Calculated properties

We ran hybrid DFT (HSE06) on oxygen substitutional impurity on the carbon site at the interface between Mo(110) and 4H-SiC(0001) (areal density 1.22 × 10¹⁴ cm⁻²) (remark: a coarse k-mesh; an idealized interface; the same calculation in r2SCAN failed its lab check on Si and Ge) and found that its shift of the electron barrier (doped less clean) is -0.16 eV.
When In2PAs (Pmc21, No. 26) is calculated with DFT (r2SCAN) (remark: doubtful), the mean electronic relative permittivity is 10.63 and the long-wavelength refractive index (mean over directions) is 3.260.
We ran DFT (r2SCAN) on the Ca-Zn compound CaZn (Pnma, No. 62) and found that its resistivity times mean free path along worst axis is 23.1 ×10⁻¹⁶ Ω m².
We ran DFT (r2SCAN) on the Ca-Ag-Zn-Ga compound Ca2Ag3ZnGa4 (P-4m2, No. 115) and found that its states at the Fermi level is 0.42 per eV per atom.
We ran DFT (r2SCAN) on the platinum copper boride Pt6Cu5B (Immm, No. 71) and found that its permittivity at 633 nm (ε1) is -5.1 and its permittivity at 633 nm (ε2) is 23.
When Sn4Si2TeSe2S5 (P1, No. 1) is calculated with r2SCAN+rVV10, the volume is 26.2 Å³/atom.
We ran DFT (r2SCAN) on the strontium gold zinc silicide Sr2Au4ZnSi3 (P-4m2, No. 115) and found that its field gradient Vzz (Sr) is 1.67 ×10²¹ V/m², its field gradient's asymmetry (Sr) is 0.15, its quadrupole coupling size (Sr) is 12.3 MHz, its highest NQR line (Sr) is 2.05 MHz, its field gradient Vzz (Zn) is 1.06 ×10²¹ V/m² and its field gradient's asymmetry (Zn) is 0.00.
When the potassium magnesium hydride K2Mg3H8 (Cmmm, No. 65) is calculated with DFT (r2SCAN), the density is 1.66 g/cm³, the energy above competing phases is 25 meV/atom and the cohesive energy is 2.28 eV/atom.
We ran r2SCANh on CdBeGe2As4 (I-4, No. 82) and found that its volume is 22.3 Å³/atom.
When pyrargyrite silver orthothioantimonite (R3c, No. 161) is calculated with r2SCAN+rVV10 shifted to the HSE06 gap, the refractive index at 589 nm (across c) is 3.34 and the refractive index at 589 nm (along c) is 3.13. In experiments on it, the refractive index is 3.084 (pyrargyrite, single crystal, at 670.8 nm, in the basal plane, 298 K) and the refractive index is 2.881 (pyrargyrite, single crystal, at 670.8 nm, along c, 298 K).
We ran DFT-PBEsol on LiFeHfSnO6 (R3) (on the lattice of LiFeHfTiO6) and found that its calculated band gap is 0.54 eV.
We ran the study of doping limits (r2SCAN+rVV10, against HSE06's band edges) on the gallium aluminum antimonide GaAl3Sb4 (P-43m, No. 215) and found that its n-type doping limit below the conduction-band bottom is -0.43 eV and its p-type doping limit above the valence-band top is -0.56 eV.
We ran r2SCAN with HSE06 band edges on Li on Mg's site in Mg2SnGeN4 (Pmn21) (remark: further charges may be stable) and found that its zero phonon line (electron capture at charge 0) is 1.69 eV, its relaxation energy (electron capture at charge 0) is 0.56 eV, its mean phonon energy (electron capture at charge 0) is 56 meV, its lower bound on the Huang Rhys factor (electron capture at charge 0) is 9.9, its classical barrier to nonradiative capture (electron capture at charge 0) is 0.58 eV and its emission peak if radiative (electron capture at charge 0) is 1.14 eV.
We ran DFT (r2SCAN) on the ytterbium palladium antimonide YbPdSb (F-43m, No. 216) and found that its shear modulus (Hill average) is 35.16 GPa, its elastic constant C11 is 131.3 GPa, its elastic constant C12 is 58.41 GPa, its Poisson's ratio (Hill average) is 0.314 and its longitudinal speed of sound in a polycrystal is 3.717 km/s.
We ran DFT-PBEsol on the cadmium mercury telluride CdHg4Te5 (R3m, No. 160) and found that its volume is 34.4 Å³/atom.
We ran r2SCAN-L on RbYS2 (P63/mmc) (+2.25% biaxial strain in the (10-10) plane) and found that its volume is 27.8 Å³/atom. Experiment gives unstrained RbYS2 (R-3m) a volume of 26.95 Å³/atom (302 K, diffraction).
We ran DFT (r2SCAN) on the Ni-Cu-Sn compound NiCuSn2 (P-3m1, No. 164) and found that its electrons per atom (filled shells, Sn 5p) is 2.8 and its band centre from the Fermi level (filled shells, Sn 5p) is -3.29 eV.
When the cesium thallium bismuth fluoride CsTl2BiF6 (R3, No. 146) is calculated with DFT (r2SCAN), the lowest optical phonon at the zone centre (negative if imaginary) is 47.27 cm⁻¹.
When the yttrium rhodium iridium boride Y2Rh4IrB4 (Fmmm, No. 69) is calculated with DFT (r2SCAN), the interband ε2 (0.5 eV) is 26, the interband ε2 (0.75 eV) is 23, the interband ε2 (1 eV) is 24, the interband ε2 (1.25 eV) is 35, the interband ε2 (1.5 eV) is 29 and the interband ε2 (2 eV) is 21.
When SnSrOSe (Pnma, No. 62) is calculated with r2SCAN+rVV10 and r2SCAN, the strongest infrared line is 552 cm-1, the strongest infrared line's intensity is 531 km/mol, the total infrared intensity is 1814 km/mol and the highest polar longitudinal frequency is 597 cm-1.
When the gadolinium copper oxide GdCuO2 (P63/mmc, No. 194) (pressurized to 4.5 GPa) is calculated with DD-r2SCANH, the calculated band gap is 4.17 eV.
We ran DFT-PBEsol on PbZrO3 (lead zirconium oxide) (R-3c, No. 167) and found that its formation energy is -2.57 eV/atom.
We ran r2SCAN+rVV10 on 1L InSe supported on Al(111) and found that its unrelaxed work of separation is 0.343 J/m², its spacing is 3.239 Å, its work function of the contact is 4.156 eV and its change of vacuum level on adding the sheet is 0.145 eV.
When the gadolinium platinum phosphide Gd3PtP3 (P63/mmc, No. 194) is calculated with DFT (r2SCAN) (remark: the magnetic order is undecided), the net magnetic moment is 3.04 μB/atom.
When a-Si0.437N0.563:H (5 at.% H, density 2.8 g/cm³) is calculated with r2SCAN+rVV10 (remark: a learned potential made the glass), the Cahill-Pohl minimum thermal conductivity at 300 K is 1.6 W/(m K), the Cahill-Pohl minimum thermal conductivity at high temperature is 2.4 W/(m K), the longitudinal speed of sound is 9.94 km/s and the transverse speed of sound is 5.91 km/s.
When the cesium rubidium potassium oxide CsRbK2O4 (C2, No. 5) is calculated with DFT-PBEsol, the transverse speed of sound in a polycrystal is 1.804 km/s and the elastic Debye temperature is 218.0 K.
We ran r2SCAN+rVV10 on Rb4Ce3SmS8 (R-3m) and found that its electron density of states mass is 0.93 m_e, its effective density of conduction states at 300 K is 2.3e+19 per cm³, its distance to the next conduction band of its spin is 0.00 eV, its distance to the conduction bottom of the other spin is 0.03 eV, its hole density of states mass is 18 m_e and its effective density of valence states at 300 K is 2e+21 per cm³.
We ran r2SCAN+U on KNiAsO4 (R-3) (at 600 K) and found that its frequency below which heat is carried in 100 nm grains (50%) is 56 cm-1 and its frequency below which heat is carried in 100 nm grains (90%) is 168 cm-1.
When PaHICl (R3m, No. 160) is calculated with r2SCAN+rVV10, the permittivity at 633 nm (ε1) is 3.0 and the permittivity at 633 nm (ε2) is 1.3.
We ran HSE06 with spin–orbit coupling on SrCuInS3 (P21/m) and found that its undoped conductivity over relaxation time (best conducting, 900 K) is 0.00041 ×10¹⁸ per Ω m s, its undoped conductivity over relaxation time (second, 900 K) is 0.00020 ×10¹⁸ per Ω m s and its undoped conductivity over relaxation time (third, 900 K) is 0.00011 ×10¹⁸ per Ω m s.
When Fe–P metallic glass (87 at.% Fe and 13 at.% P) is calculated with DFT (r2SCAN) (remark: a learned potential made the glass), the density is 7.274 g/cm³, the mean coordination is 12.443, the mean bond length is 2.579 Å and the formation energy is -0.028 eV/atom.
When AgCu3Co4O12 (Im-3) is calculated with r2SCAN+U, the interband ε2 (3 eV) is 9.7 and the interband ε2 (5 eV) is 5.7.